delafossite ScCuO2 (space group #166), [1-100] axis strained uniaxially by -1.6%; PBEsol; strain-induced change in total energy: 1.815 meV atom⁻¹; applied uniaxial stress (σ > 0 for tension): -2.896 GPa
La4Ge3 (space group I-43d); r2SCAN; photon-energy span of the hyperbolic band: 0.00 eV; CIELAB chroma C*ab: 3; CIELAB lightness: 73; colour coordinate a*: -2; b* value: 1; flat-surface solar absorptance: 52 %
intermetallic Mg8PdCu2 (space group #12); r2SCAN; real part of the relative permittivity at 633 nm: -23; imaginary dielectric function ε2(633 nm): 19
intermetallic YFeIr (space group #74); r2SCAN; magnetization: 0.60 T; Fermi-level spin polarization: -30 %
NaCl-type MgPo; r2SCAN; magnetization M: 0.0 Bohr magnetons per atom
Mn2NiGe (manganese nickel germanide) (space group #123); r2SCAN; dNN(Mn–Ge): 2.63 angstrom; dNN(Mn–Ni): 2.63 angstrom
Ba2SrInO (barium strontium indium oxide) (space group #123); r²SCAN+rVV10; bulk modulus B: 39 GPa
zircon-type TmPO4; MS2; C33: 393 GPa; C44: 82.4 GPa; C66: 23.0 GPa; vs experiment: C44 67 GPa (zircon, earlier measurement), C66 16 GPa (zircon, earlier measurement)
Ga3Se3S (space group #166); r2SCAN; bulk modulus B: 68 GPa
CaGeSe2 (space group #6); r²SCAN and r²SCAN+rVV10 (remark: signs depend on the cell's orientation); EO coefficient r42: 2.46 pm/V; EO coefficient r23: -1.38 pm/V; EO coefficient r51: -0.46 pm/V; EO coefficient r53: -0.35 pm/V
NdH2I (space group #166); r²SCAN+rVV10 shifted to the HSE06 gap (remark: 4f levels left out); calculated energy difference ΔE (absorption onset minus band gap): 0.30 eV; optical absorption edge at 10 μm⁻¹ (direct transitions only): 2.66 eV; α_direct at λ = 589 nm: 0.00 per μm; η_max of an ideal 0.5 μm thick solar cell (direct transitions only): 8.3 %
KNbO3 (potassium niobium oxide) (space group #9); r2SCAN; ε_elec from r2SCAN: 4.35; vs experiment: KNbO3 (Amm2): electronic permittivity 4.5 (single crystal, at 1060 nm, square of refractive index at 1.06 um)
LaTi2BiO6 (space group I4mm); WC; average DOS within approximately ±0.2 eV of the Fermi level: 0.448 states/eV per atom; spin polarisation near the Fermi level: 39.26 %; maximum atom-resolved spin moment: 0.427 Bohr magnetons
Ba4RhO6 (barium rhodium oxide) (space group #167), (10-11) surface, top layer half a layer of Ba, then 2 O, from the bulk band edges; r2SCAN (remark: The ionisation energy lies outside the usual range, so it may be wrong); E_vac − E_CBM: 3.7 eV
Ca2CrF6 (space group P21/c); r²SCAN+U; elastic constant C46: 4.7 GPa
BaAgPb2F8 (barium silver lead fluoride) (space group #2); r2SCAN; largest local spin moment inside an integration sphere: 0.56 Bohr magnetons
Al2CS (space group I-42d), C vacancy; HSE06 (remark: further charges may be stable); charge-state transition level (2+/1+) referenced to the VBM: 1.62 eV; charge-state transition level (2+/1+) under the CBM: 0.90 eV; charge-state transition level (1+/0) referenced to the VBM: 1.84 eV; donor ionization energy (1+/0): 0.69 eV
intermetallic TaZn (space group #67); r2SCAN; Bader volume averaged over Ta sites: 17.1 Å3; Bader volume averaged over Zn sites: 15.0 Å3
Bi2AsSe (space group R-3m); LDA; calculated energy band gap: 0.0 eV
CaGa2O4 (calcium gallium oxide) (space group #14), Ca-on-Ga antisite defect, Wyckoff 4e, x = 0.3, y = 0.1, z = 0.89; r²SCAN with HSE06 band edges (remark: further charges may be stable); charge-state transition level (1+/1−) referenced to the VBM: 1.42 eV; charge-state transition level (1+/1−) under the CBM: 3.46 eV
ZrTi3Pd2 (space group P4mm); r2SCAN; V/N: 17 Å^3/atom
monoclinic ZrO2 (space group P21/c), Al on Zr's site next to Si on Zr's site; HSE06 (remark: the host may rearrange around Al_Zr–Si_Zr(+2); the host may rearrange around Al_Zr(+1)); complex binding energy (Al_Zr^1+ + Si_Zr^1+ ⇌ (Al_Zr–Si_Zr)^2+, positive means attraction): 0.75 eV
ordered ScTe0.5Se0.5 (space group #187); r2SCAN; ρ(300 K): 52 μΩ cm
Zr3CP (space group Cmcm); PBEsol; calculated energy band gap: 0.0 eV
intermetallic La4RuZn3 (space group #25); PBEsol; bulk modulus B: 52 GPa
Ge2ON2 (space group Cmc21), O on N's site, in equilibrium with the phases into which the crystal would decompose; r²SCAN with HSE06 band edges; E_form at the VBM (q = +1): -1.77 eV; E_form at the VBM (q = -1): 5.84 eV
La3AuN (lanthanum gold nitride) (space group #62); r²SCAN+rVV10; density of states at the Fermi level with spin-orbit coupling: 0.56 per eV per atom
intermetallic Fe12CoNiPt2 (space group #139); LDA; calculated energy band gap: 0.0 eV
Ga4C3 (gallium carbide) (space group #166), biaxial ε∥ = -1.6%, (0001) plane; HSE06; calculated smallest direct gap: 2.245 eV; strain-induced change in total energy: 8.744 meV atom⁻¹; mean in-plane stress (negative in compression): -7.328 GPa
AgIn3As2Se2 (space group #115); LDA; G_VRH: 20.56 GPa; Young's modulus (Voigt–Reuss–Hill average): 55.44 GPa; C11: 95.74 GPa; C12: 35.25 GPa; C13: 51.77 GPa; C33: 77.97 GPa
Ba3GaS4Cl (space group #62); r²SCAN+rVV10; Ba a-axis RMS displacement at 298 K: 0.114 angstrom; rms vibrational amplitude of Ba in the b direction at 298 K: 0.102 angstrom; root mean square atomic displacement (Ba, ∥ c, 298 K): 0.117 angstrom; Ga a-axis RMS displacement at 298 K: 0.100 angstrom; rms vibrational amplitude of Ga in the b direction at 298 K: 0.088 angstrom; root mean square atomic displacement (Ga, ∥ c, 298 K): 0.093 angstrom
tungsten disulfide (0001) on top of zinc oxide (0001)B, coincidence cell 2; r²SCAN+rVV10 with HSE06 band edges; valence band discontinuity ΔEv (positive if higher in the film): 0.259 eV; conduction band discontinuity ΔEc (positive if higher in the film): -0.759 eV